The first electron affinity of platinum (Pt) is 205 kJ/mol. The element sodium (Na) has a first electron affinity of 53 kJ/mol. Neon (Ne) has no positive first electron affinity: its atomic anion is unbound. The element silicon (Si) has a first electron affinity of 134 kJ/mol. Iridium (Ir) has a first electron affinity of 151 kJ/mol. The first electron affinity of mercury (Hg) is not positive, as its atom forms no stable anion. In the gas phase, tin (Sn) has a first electron affinity of 107 kJ/mol as a free atom. Europium (Eu)'s first electron affinity is 11 kJ/mol. The first electron affinity of phosphorus (P) is 72 kJ/mol. The element carbon (C) has a first electron affinity of 122 kJ/mol.